{"compound": "AlCuV", "space_group": "P4/nmm", "system": "under biaxial strain of -1.5% in the (100) plane", "method": "PET-OMAD-S (machine-learned potential)", "volume per atom [Å3/atom]": 13.0}
{"compound": "CuSiO3", "space_group": "Pnma", "method": "r²SCAN+U+rVV10", "volume per atom [Å3/atom]": 10.2, "measured": "CuSiO3 (R-3): volume 15.50 Å³/atom (diffraction)"}